hexagonal LiCo3Rh4 (P-6m2, hexagonal) was studied in r2SCAN, where its maximum local magnetic moment equals 2.22 Bohr magnetons, its μ0M equals 1.03 T, its spin polarization ratio at the Fermi energy (absolute value) equals 55 % and its E(lowest non-FM order) − E(FM) equals 77 meV per magnetic atom.
hexagonal URhGe (P-62m, hexagonal) was studied in r2SCAN, where its maximum local magnetic moment equals 2.09 Bohr magnetons, its μ0M equals 0.46 T, its spin polarization ratio at the Fermi energy (absolute value) equals 74 % and its E(lowest non-FM order) − E(FM) equals 15 meV per magnetic atom. Experiment gives URhGe (Pnma) a saturation moment per atom of 0.1357 μB (single crystal, 2 K, SQUID magnetometry). Experiment gives URhGe (orthorhombic Pnma) an ordered moment of 0.42 μB (for U, quoted from earlier experiment).
rhombohedral LiV3O6 (R-3, rhombohedral) was studied in r2SCAN, where its maximum local magnetic moment equals 1.23 Bohr magnetons, its μ0M equals 0.49 T, its spin polarization ratio at the Fermi energy (absolute value) equals 100 % and its E(lowest non-FM order) − E(FM) equals 33.7 meV per magnetic atom.
CaYRu2O6 (Amm2) was studied in r2SCAN, where its maximum local magnetic moment equals 0.81 Bohr magnetons, its μ0M equals 0.00 T, its spin polarization ratio at the Fermi energy (absolute value) equals 0.0 % and its E(lowest non-FM order) − E(FM) equals -40 meV per magnetic atom.
Rb3Mn2Br7 (I4/mmm) was studied in r²SCAN+U, where its maximum local magnetic moment equals 4.51 Bohr magnetons, its μ0M equals 0.00 T and its E(lowest non-FM order) − E(FM) equals -27 meV per magnetic atom.
MnCoPtGe (F-43m) was studied in r2SCAN, where its maximum local magnetic moment equals 3.84 Bohr magnetons, its μ0M equals 1.27 T, its spin polarization ratio at the Fermi energy (absolute value) equals 100 % and its E(lowest non-FM order) − E(FM) equals 161.7 meV per magnetic atom.
Within r²SCAN+U, Na3CrCl6 (P-31c) (remark: the magnetic order is undecided) is found to have a maximum local magnetic moment of 2.76 Bohr magnetons, a μ0M of 0.14 T and an E(lowest non-FM order) − E(FM) of 0.0 meV per magnetic atom.
Within r²SCAN+rVV10, rhombohedral Cs6Fe4O9 (R-3, rhombohedral) is found to have a maximum local magnetic moment of 3.47 Bohr magnetons, a μ0M of 0.00 T and an E(lowest non-FM order) − E(FM) of -410 meV per magnetic atom.
monoclinic ReS2Br8 (C2/m, monoclinic) was studied in r²SCAN+rVV10, where its maximum local magnetic moment equals 0.45 Bohr magnetons, its μ0M equals 0.00 T and its E(lowest non-FM order) − E(FM) equals -4 meV per magnetic atom.
Within r²SCAN+U, hexagonal Fe4MoO8 (P63mc, hexagonal) is found to have a maximum local magnetic moment of 3.88 Bohr magnetons, a μ0M of 0.64 T and an E(lowest non-FM order) − E(FM) of -66 meV per magnetic atom.
tetragonal Sr2MnO3Cl (P4/nmm, tetragonal) was studied in r2SCAN (remark: the magnetic order is undecided), where its maximum local magnetic moment equals 3.26 Bohr magnetons, its μ0M equals 0.42 T, its spin polarization ratio at the Fermi energy (absolute value) equals 100 % and its E(lowest non-FM order) − E(FM) equals 0.0 meV per magnetic atom.
cubic GdAu2Sn (Fm-3m, cubic) was studied in r2SCAN, where its maximum local magnetic moment equals 7.07 Bohr magnetons, its μ0M equals 0.00 T, its spin polarization ratio at the Fermi energy (absolute value) equals 0.0 % and its E(lowest non-FM order) − E(FM) equals -13 meV per magnetic atom.
Within r2SCAN, cubic K2RuTaO6 (Fm-3m, cubic) is found to have a maximum local magnetic moment of 1.40 Bohr magnetons, a μ0M of 0.00 T and an E(lowest non-FM order) − E(FM) of -165 meV per magnetic atom.
Within r²SCAN+rVV10, InCrS3 (R3c) is found to have a maximum local magnetic moment of 2.72 Bohr magnetons, a μ0M of 0.00 T and an E(lowest non-FM order) − E(FM) of -1 meV per magnetic atom.
rhombohedral BiMnO3 (R3c, rhombohedral) was studied in r2SCAN, where its maximum local magnetic moment equals 3.42 Bohr magnetons, its μ0M equals 0.76 T and its spin polarization ratio at the Fermi energy (absolute value) equals 100 %. In the lab, BiMnO3 (monoclinic distorted perovskite, C2/c) shows a saturation moment per atom of 0.784 μB (magnetization). In the lab, BiMnO3 (monoclinic perovskite, C2) shows an ordered moment of 3.2 μB (for Mn, 20 K, neutron powder diffraction).
Within PBE, CrNbO4 (I41md) is found to have a maximum local magnetic moment of 2.28 Bohr magnetons, a μ0M of 0.00 T and an E(lowest non-FM order) − E(FM) of -7 meV per magnetic atom.
tetragonal UOI (P4/nmm, tetragonal) was studied in r²SCAN+D4, where its maximum local magnetic moment equals 2.30 Bohr magnetons, its μ0M equals 0.00 T and its E(lowest non-FM order) − E(FM) equals -9 meV per magnetic atom.
tetragonal GdNb2Mo2H5 (I4/mmm, tetragonal) was studied in r2SCAN, where its maximum local magnetic moment equals 6.92 Bohr magnetons, its μ0M equals 0.79 T, its spin polarization ratio at the Fermi energy (absolute value) equals 18 % and its E(lowest non-FM order) − E(FM) equals 3 meV per magnetic atom.
Within r²SCAN+rVV10, hexagonal Fe3GeTe2 (P63/mmc, hexagonal) is found to have a maximum local magnetic moment of 2.77 Bohr magnetons, a μ0M of 0.69 T, a spin polarization ratio at the Fermi energy (absolute value) of 36 % and an E(lowest non-FM order) − E(FM) of 6 meV per magnetic atom. As measured, Fe3GeTe2 (P63/mmc) has an ordered moment of 1.625 μB (for Fe, saturation moment per Fe at 0 K) and a saturation moment per atom of 0.7391 μB (2 K, vibrating-sample magnetometry).
trigonal WMo2O6 (P-31m, trigonal) was studied in r2SCAN, where its maximum local magnetic moment equals 0.80 Bohr magnetons, its μ0M equals 0.00 T and its E(lowest non-FM order) − E(FM) equals -32 meV per magnetic atom.
CsNbI3 (P-6m2) was studied in r²SCAN+rVV10, where its maximum local magnetic moment equals 1.74 Bohr magnetons, its μ0M equals 0.00 T and its E(lowest non-FM order) − E(FM) equals -229 meV per magnetic atom.
Within r2SCAN, EuWN2H (P4/mmm) is found to have a maximum local magnetic moment of 6.54 Bohr magnetons, a μ0M of 1.31 T, a spin polarization ratio at the Fermi energy (absolute value) of 60 % and an E(lowest non-FM order) − E(FM) of 14 meV per magnetic atom.
Within r²SCAN+rVV10, tetragonal HfTiSb (I4/mmm, tetragonal) is found to have a maximum local magnetic moment of 0.09 Bohr magnetons, a μ0M of 0.02 T and a spin polarization ratio at the Fermi energy (absolute value) of 8 %.
Within PBE, rhombohedral NaNiCrF6 (R3, rhombohedral) is found to have a maximum local magnetic moment of 2.36 Bohr magnetons, a μ0M of 0.00 T and an E(lowest non-FM order) − E(FM) of -3 meV per magnetic atom.